DFT results

CaGe4O9 (C2), point defect Ca_Ge, 4c site (0.22, 0.29, 0.32), most favorable growth conditions for this defect / r2SCAN with HSE06 band edges (remark: further charges may be stable) / E_f(q = +2, EF = E_VBM) 2.79 eV / E_f(q = +1, EF = E_VBM) 3.92 eV / E_f(q = 0, EF = E_VBM) 5.75 eV / E_f(q = -1, EF = E_VBM) 7.40 eV / E_f(q = -2, EF = E_VBM) 9.48 eV
YbPd(CO3)2 (P-1) / DFT (r2SCAN) / ρλ along the worst axis 209 ×10⁻¹⁶ Ω m² / degree of transport spin polarisation 100 %
HfO2 (Pca21), Sr_Hf-F_O pair / PBE0 (remark: the host may rearrange around F_O–Sr_Hf(+1)) / transition level (1-/1+) above Ev 1.41 eV
Mg4AgIn7 (C2/m) / DFT (r2SCAN) / optical absorption per unit volume of a small spherical particle in water between 400 and 700 nm 4.6 μm²/μm³ / optical absorption per unit volume of a small spherical particle in water between 700 and 1350 nm 1.5 μm²/μm³
Ge2AlTaO6 (R-3) / rev-vdW-DF2 / mean atomic volume 14 Å³ per atom
BaAgAs (I41md) / r2SCAN + SOC / VB spin splitting 18 meV / energy separation of the spin-split conduction bands 0.00 meV / spin-splitting coefficient α for conduction electrons 0.25 eV Å
Sc2AuZn (P4/mmm) / DFT (r2SCAN) / B0 100 GPa
AlCrS3 (Pnma) / DFT (r2SCAN) / √⟨u²⟩ per Cartesian component for Al at 298 K 0.097 Å / √⟨u²⟩ per Cartesian component for Cr at 298 K 0.083 Å / √⟨u²⟩ per Cartesian component for S at 298 K 0.092 Å
Tl4TeS (C2/c) / r2SCAN+rVV10 / band center ε_5p − E_VBM of occupied Te states -1.91 eV / S 3p orbital occupancy per atom 4.6 / band center ε_3p − E_VBM of occupied S states -2.20 eV
RbNa(SH)2 (I4/m) / DFT (r2SCAN) / ΔEf -0.8 eV atom⁻¹
LaFeCoC2 (I-4m2) / DFT (r2SCAN) / modulus of elasticity in shear 99.2 GPa / modulus of elasticity 252 GPa / negative ratio of transverse to axial strain 0.27 / ρ 7.58 g/cm^3 / B 178 GPa / elastic anisotropy (universal index) 0.81
C9H6Br3F6N3O4S2 (P-1) / r2SCAN+rVV10 / average QTAIM atomic volume of C 8.6 Å^3 / average QTAIM atomic volume of H 5.8 Å^3 / average QTAIM atomic volume of O 17.6 Å^3 / average QTAIM atomic volume of N 12.3 Å^3 / average QTAIM atomic volume of S 5.3 Å^3 / average QTAIM atomic volume of Br 34.8 Å^3
C6H4BrNO2 (P21/c) / r2SCAN+rVV10 / principal EFG component Vzz at the N site -8.00 ×10²¹ V/m² / EFG asymmetry parameter η at the N site 0.05 / modulus of the nitrogen nuclear quadrupole coupling e²Qq/h 3.95 MHz / position of the highest-frequency peak in the nitrogen NQR spectrum 3.01 MHz / principal EFG component Vzz at the Br site 78.8 ×10²¹ V/m² / EFG asymmetry parameter η at the Br site 0.22
Mg5Pd4Al (P4/mmm) / DFT (r2SCAN) / optical dielectric constant (real part, 633 nm) -14 / optical dielectric constant (imaginary part, 633 nm) 13
Bi2TeO5(100) (Aem2) on BaWO4(001) (I41/a) / r2SCAN+rVV10 / W_sep 0.479 J m⁻² / shortest interatomic distance across the interface 2.80 Å / dipole potential step across the interface 0.0220 eV
TaNb2W6Al3 (Immm) / DFT (PBEsol) / elastic-constant Debye temperature TD 268.6 K
Lu5GaS9 (P-1), point defect F_S, 2i position, fractional coordinates 0.09, 0.98, 0.81 / hybrid DFT (HSE06) / donor level (0/1+) above Ev 2.71 eV / donor ionization energy (0/1+) 0.05 eV
Pd6Cu2Ag (Fmmm) / DFT (r2SCAN) / optical dielectric constant (real part, 633 nm) -12 / optical dielectric constant (imaginary part, 633 nm) 17
Rb2GeI2Cl2 (I4/mmm) / r2SCAN+rVV10 / E above hull 0.0 meV atom⁻¹ / energy of cohesion 3.06 eV atom⁻¹ / ρ 3.83 g/cm^3 / formation energy per atom including spin-orbit coupling -1.443 eV atom⁻¹
Bi2PdAuO6 (P21/c) / DFT (r2SCAN) / magnitude of the Pd spin magnetic moment with spin-orbit coupling 0.45 μ_B
Mg2CdZnS4 (P1) / PET-OMat-S (machine-learned potential) / ΔEf -1.1 eV atom⁻¹
amorphous As24S76 / DFT (r2SCAN) (remark: a learned potential made the glass) / dielectric constant κ (static) 6.672
BiNi2Te2 (P63/mmc) / r2SCAN+rVV10 (remark: metallic, and in good metals electrons carry most of the heat) / B/G 1.97 / longitudinal wave speed cL 3.07 km/s / transverse wave speed cT 1.69 km/s / average elastic wave velocity vm 1.88 km/s / Debye temperature TD 201 K / minimum phonon thermal conductivity 0.46 W m-1 K-1
Hf2Pt9Ag (P4/mmm) / DFT (r2SCAN) / CIELAB lightness L* 83 / CIE a* -4 / yellowness (b*) 1 / C* value in CIELAB color space 4
SrCaMgSbAs (Cmc21) / r2SCAN and r2SCAN+rVV10 / high-frequency dielectric constant 8.32 / ionic permittivity 7.41 / n 2.88 / double refraction 0.057 / reflectivity below the band gap 0.235 / electronic contribution to the polarizability 24.1 Å³ per formula unit
C10H5Ag2N3O4 (Cc) / r2SCAN+rVV10 / mh* (9° from a*) 1.3 mₑ / hole effective mass at 9 degrees from the crystallographic c direction 1.7 mₑ / hole mass along the b-axis 37 mₑ
Gd3Sc2Al3O12 (Ia-3d) / an estimate of Ce³⁺'s light (PBEsol ΔSCF and a learned potential's force constants) / predicted Stokes shift ΔS of the Ce³⁺ activator 0.25 eV / estimated spectral width of each of the two luminescence bands of trivalent cerium at 300 K 215 meV
CoMn2V3(PO4)6 (P1) / r2SCAN+U / P 3p orbital occupancy per atom 1.0 / band center ε_3p − E_VBM of occupied P states -6.52 eV / O 2p orbital occupancy per atom 5.0 / band center ε_2p − E_VBM of occupied O states -4.35 eV
Ba2NbVS6 (C2/m) / DFT (r2SCAN) / E above hull 34 meV atom⁻¹ / energy of cohesion 4.98 eV atom⁻¹ / ρ 4.39 g/cm^3
Ca3Al2As4 (C2/c) / r2SCAN+rVV10 / mean atomic volume 24 Å³ per atom
HfPt2Ag (I4/mmm) / DFT (r2SCAN) / hyperbolic spectral bandwidth Δ(ħω) 0.29 eV / average interband ε₂ between 800 and 2500 nm 10
La2NiInC (P4/mmm) / DFT (PBEsol) / lowest optical phonon frequency at Γ (imaginary shown as negative) 18.53 cm⁻¹